r2SCAN meta-GGA gives magnesium zinc oxide (MgZn2O3) in Immm a cell volume per atom of 9.6 A^3/atom.

r2SCAN meta-GGA gives CsB2F8 in C2/m a mh at 10° to [001] of 14 m0 and an effective mass of holes in the b direction of 18 m0.

RPBE predicts that tolbachite (copper(II) chloride) has a spin moment at the Cu site of 0.49 μB. In experiments on it, the ordered moment is 0.5 μB (monoclinic layered, for Cu, 2 K, neutron powder diffraction).

r2SCAN meta-GGA predicts that rhodium copper germanide (RhCuGe2) in Pmc21 has an unscreened free-carrier plasma energy ħω_p of 4.42 eV, an unscreened plasma energy (minimum over polarisation directions) of 2.67 eV, an energy of the lowest plasmon mode of 18.36 eV, a localized surface plasmon resonance quality factor −ε1/ε2 at 633 nm of 0.00, a solar absorptivity of the opaque material of 40 % and a daylight transmission at 10 nm thickness of 20 %.

HSE06 with r2SCAN's spin-orbit shift predicts that PtTeSe on Mo0.25W0.75Se2 has a calculated energy gap of the bottom layer of 1.74 eV and a calculated energy gap of the top layer of 1.13 eV.

DFT (PBEsol) gives Zr4Co4NiPd intermetallic in Pmmn (2 + 2 superlattice) a N(E) within ~0.4 eV of EF of 1.056 states/eV per atom.

r2SCAN meta-GGA gives La3PtGe3 in C2/m a Bader volume averaged over La sites of 24.1 Å^3, a Bader volume averaged over Pt sites of 26.9 Å^3 and a Bader volume averaged over Ge sites of 26.0 Å^3.

HSE06 hybrid DFT gives ZnMnAl4Se8 in C2 an electronic dielectric constant of 5.42, an index of refraction (n) of 2.33, a linear birefringence of 0.007, a below-bandgap Fresnel reflectance of 0.159 and an αel of 49.1 Å³ per formula unit.

r2SCAN meta-GGA predicts that amorphous TiO2/Al2O3-doped SiO2 (11.9 mol% TiO2 and 8.1 mol% Al2O3) (remark: a learned potential made the glass) has an εs of 5.050.

r2SCAN meta-GGA gives Gd3CoNi in C2/m a Bader partial charge averaged over Gd sites of 0.95 e, a Bader partial charge averaged over Co sites of -1.57 e and a Bader partial charge averaged over Ni sites of -1.28 e.

HSE06 hybrid DFT gives the (100) surface plane of niobium tungsten boride (NbWB) in Cmcm (6.5 Å film) (remark: doubtful: it includes the strain energy of another functional's geometry) a γ_surf of 4.29 J m⁻².

r2SCAN meta-GGA gives Sr3Ca2P3O12F in P1 an elastic tensor component C44 of 45.6 GPa, an elastic tensor component C55 of 39.0 GPa, an elastic tensor component C66 of 43.4 GPa, an elastic tensor component C14 of 1.0 GPa, an elastic tensor component C15 of -1.2 GPa and an elastic tensor component C16 of -0.7 GPa.

r2SCAN meta-GGA predicts that ZnBaPF in P4/nmm has a bulk modulus K of 60 GPa.

r2SCAN meta-GGA gives europium platinum silicide (Eu2PtSi3) in P6/mmm a ρλ product along the least favorable axis of 25.6 ×10⁻¹⁶ Ω m² and a transport spin polarization of -11 %.

DFT (PBEsol) gives Ba2SiS4 (barium thiosilicate) in P21/m a total (electronic + ionic) dielectric constant of 12.8.

DFT (PBEsol) gives silver mercury indium selenide (AgHg2InSe4) in I-42m a ΔHf of -0.29 eV/atom.

r2SCAN+SOC predicts that La3Co2Ni7 intermetallic in R-3m has an orbital moment per Co atom (M ∥ c) of 0.126 μB and an orbital contribution to the Co magnetic moment with spins oriented along the a axis of 0.075 μB.

r2SCAN+SOC predicts that p-type transport in lanthanum yttrium nitride (La5YN6) in C2/m (remark: The undoped crystal's own electrons and holes change the coefficient by 10 μV/K or more up to 10¹⁸ per cm³ at 300 K, up to 10²⁰ at 600 K and up to 10²⁰ at 900 K, and the second set's often at heavier doping and lower temperature too. Those values, of which some even have their sign reversed, hang on the gap, and on giving electrons and holes the same relaxation time. r2SCAN usually makes a gap too narrow. HSE06 gives these bands a gap of 0.74 eV) has a maximum PF/τ at 300 K with a Seebeck coefficient of at least 100 μV/K in magnitude of 23 ×10¹⁰ W/(m K² s).

DFT (PBEsol) predicts that ReCu4In intermetallic in F-43m has a bulk modulus K of 183 GPa.

r2SCAN meta-GGA predicts that calcium niobium oxide (CaNbO3) in R-3c has a net spin moment of 0.03 μ_B/atom.

HSE06 hybrid DFT predicts that Al_Zr-Sc_Hf in ordered Hf0.5Zr0.5O2 in Pc (an ordered alloy) (remark: the host may rearrange around Al_Zr–Sc_Hf(0); Al_Zr–Sc_Hf can rearrange into a lower defect) has a metastable trap level Et − Ev (+1/0) of 0.38 eV, a metastable trap depth Ec − Et (+1/0) of 5.20 eV, a metastable trap level Et − Ev (0/−1) of 1.71 eV and a metastable trap depth Ec − Et (0/−1) of 3.87 eV.

r2SCAN+rVV10 gives a film of 3C-Ag (111) on rhombohedral NdAlO3 (11-20) (remark: this method failed a lab check: work of separation) a work per unit area to separate the interface into two free surfaces of 0.817 J m⁻².

GAM gives Ge_N in Ca2LiNSe in P4/mmm (1 in 8) a M_tot per cell of 1 μB and a highest spin moment of any atom of 0.297 μB.

r2SCAN+U gives VO in Pmmn a largest phonon frequency in the Brillouin zone of 613 cm^-1, a highest zone-center longitudinal optical phonon frequency of 613 cm^-1, a mean phonon frequency of 347 cm^-1, an equivalent Debye temperature for the first phonon frequency moment of 667 K, a maximum phonon gap width Δω_max of 51 cm^-1 and a zero-point energy (ZPE) of 64.6 meV per atom. In the lab, VO (Fm-3m) shows a Debye temperature of 614 K.